Simulation summary

r2SCAN meta-GGA run on Ti4GaC2Sb (P-6m2) finished: states at Fermi level with spin-orbit coupling = 0.37 per eV per atom
r2SCAN with HSE06 band edges run on Rb2NaAl6F21 (C2, No. 5), Ba-on-Rb substitution (BaRb) (remark: further charges may be stable; By its imaginary polar vibration the perfect crystal would distort at 0 K, and these numbers are for the undistorted form) finished: transition level above valence band (+1/0) = 8.31 eV, transition level below conduction band (+1/0) = 1.26 eV
r2SCAN+rVV10 run on manganese phosphorus trisulfide (R-3, No. 148), 300 K finished: lattice thermal conductivity = 4.7 W/(m K), isotopically pure lattice thermal conductivity = 4.7 W/(m K), lattice thermal conductivity in 100 nm grains = 3.0 W/(m K), lattice thermal diffusivity = 2.7 mm²/s, isochoric heat capacity = 1.75 MJ/(m³ K), heat capacity weighted anharmonic linewidth percent of frequency = 2.0; vs lab value: MnPS3 (C2/m): thermal conductivity = 1.1 W/(m K) (single crystal, along c, 300 K, time-resolved magneto-optical Kerr effect)
DFT (PBEsol) run on Mg2Cd3SSe4 (Imm2, No. 44) (remark: doubtful) finished: mean electronic relative permittivity = 6.046, long-wavelength refractive index (mean over directions) = 2.459
r2SCAN meta-GGA run on zirconium silicon sulfide (P4/nmm, No. 129) finished: superconducting temperature at other mu star (0.10) = 0.00 K, superconducting temperature at other mu star (0.16) = 0.00 K
r2SCAN meta-GGA run on Sc6Se2S3 (C2/m, No. 12) finished: mean Bader charge (Sc) = 1.43 e, mean Bader charge (Se) = -1.60 e, mean Bader charge (S) = -1.79 e
perturbation theory (r2SCAN) run on TlSe-type thallium indium disulfide, temperature: 600, bands: hse06, carriers: holes, doping: 19 finished: electronic permittivity, as AMSET was given it = 7.1
r2SCAN+rVV10 run on Rb3UNp3Se8 (R-3m, No. 166) finished: cohesive energy = 4.70 eV/atom, density = 6.08 g/cm³, formation energy with spin-orbit coupling = -1.678 eV/atom
r2SCAN+rVV10 run on C13H15Cl4NO4 (P2_1, No. 4) finished: field gradient Vzz (N) = 1.91 ×10²¹ V/m², field gradient's asymmetry (N) = 0.26, quadrupole coupling size (N) = 0.945 MHz, highest NQR line (N) = 0.771 MHz
HSE06 with spin–orbit coupling run on Cu2Ga2TeS3 (C2) finished: undoped carriers of each sign (900 K) = 6.9e+14 per cm³
HSE06 hybrid DFT run on Ba3Te2S (P-3m1, No. 164) finished: theoretical least direct gap = 2.67 eV, theoretical band gap with spin-orbit coupling = 2.03 eV, theoretical least direct gap with spin-orbit coupling = 2.48 eV
r2SCAN meta-GGA run on TaWIr2 (Pmma, No. 51) (remark: metallic, and in good metals electrons carry most of the heat) finished: bulk over shear modulus = 2.10, longitudinal sound speed = 5.10 km/s, transverse sound speed = 2.75 km/s, mean sound speed = 3.07 km/s, Debye temperature = 368 K, minimum lattice thermal conductivity = 0.95 W/(m K)
DFT-LDA run on Zn2GeSiN4 (Pm), neutral Si-on-Ge antisite, 32-atom cell finished: theoretical widest gap near the Fermi level = 1.018 eV, theoretical gap between filled and empty levels = 1.018 eV
r2SCAN+rVV10 shifted to the HSE06 gap run on LaAgSn2Se4 (P2/m, No. 10) finished: refractive index at long wavelengths = 3.54, electronic permittivity = 12.5, refractive index at 589 nm = 4.75, birefringence at long wavelengths = 0.221, birefringence at 589 nm = 0.807, onset of direct absorption at 1 per μm = 1.61 eV
r2SCAN meta-GGA run on HfZrNbAu (P4mm, No. 99) finished: permittivity at 633 nm (ε1) = -5.2, permittivity at 633 nm (ε2) = 19
r2SCAN+U run on Ba3MnMo2O9 (C2, No. 5) finished: electrons per atom (filled shells, O 2p) = 5.0, band centre from the valence band top (filled shells, O 2p) = -3.82 eV
DFT-LDA run on Pd3SeS5 (R3) (remark: doubtful: it includes the strain energy of another functional's geometry) finished: formation energy = -0.38 eV per atom
HSE06 with spin–orbit coupling run on AsSe2 (C2), holes finished: highest power factor over relaxation time (300 K) = 11 ×10¹⁰ W/(m K² s), highest power factor over relaxation time (600 K) = 27 ×10¹⁰ W/(m K² s), highest power factor over relaxation time (900 K) = 43 ×10¹⁰ W/(m K² s)
HSE06 hybrid DFT run on Rb2Hg3Sn2S8 (P-1, No. 2) (remark: doubtful: it relaxed to a cell whose proportions differ from the given one's by over 8%) finished: theoretical band gap = 2.76 eV; vs lab value: Rb2Hg3Sn2S8 (monoclinic): band gap = 2.4 eV
r2SCAN meta-GGA run on BaSrZn2SiGa (P3m1, No. 156) finished: resistivity from phonons at 300 K (in the basal plane) = 45.19 μΩ cm, resistivity from phonons at 300 K (along c) = 746.7 μΩ cm, electron-phonon coupling constant λ = 0.806, electrons' mean free path at 300 K = 4.144 nm
r2SCAN+rVV10 with HSE06 band edges run on BaB2Se4 (Cccm), B vacancy finished: emission width at 300 K (electron capture at charge 0) = 0.49 eV
r2SCAN+U run on Li3Mn3CrO8 (C2/m, No. 12) finished: distance to the next valence band of its spin = 0.05 eV
r2SCAN+rVV10 run on trigonal PtSe2(0001) on cubic CeO2(111) finished: shortest distance across = 3.23 Å, interface dipole = -0.16 eV
r2SCAN meta-GGA run on CuAlOSe (P4/nmm, No. 129) finished: mean Bader charge (Cu) = 0.35 e, mean Bader charge (Al) = 2.37 e, mean Bader charge (O) = -1.77 e, mean Bader charge (Se) = -0.95 e